Calculated properties

## orthorhombic TcBa2NaN4 in Pmmn
HSE06 results
calculated least direct gap: 2.32 eV
calculated band gap with spin-orbit coupling: 2.25 eV

## rhombohedral Mn2Ba3As2Te2 in R-3m
HSE06 results
calculated least direct gap: 1.92 eV
calculated band gap with spin-orbit coupling: 1.20 eV

## BiCd2SbO6 in R3
r2SCAN results
calculated least direct gap: 2.90 eV
calculated band gap with spin-orbit coupling: 2.40 eV

## monoclinic ScCu2YTe4 in P2/m
HSE06 results
calculated least direct gap: 1.30 eV
calculated band gap with spin-orbit coupling: 0.69 eV
density: 5.79 g/cm³
energy above competing phases: 22 meV/atom

## Pt2HfO6 in P-31m
HSE06 results
calculated least direct gap: 3.42 eV
calculated band gap with spin-orbit coupling: 3.16 eV
calculated least direct gap with spin-orbit coupling: 3.16 eV

## tetragonal Pb2CsBr5
r²SCAN+rVV10 results
calculated least direct gap: 3.63 eV
calculated band gap with spin-orbit coupling: 2.80 eV
expt.: optical gap 3.26 eV (tetragonal, powder, UV-visible absorption spectroscopy)

## WO3 in Fd-3m
HSE06 results
calculated least direct gap: 4.27 eV
expt.: WO3 (P21/c): smallest direct gap 3.5 eV (direct optical gap, photoelectrochemical)

## orthorhombic SnSc2S5 in Imm2
r2SCAN results
calculated least direct gap: 2.04 eV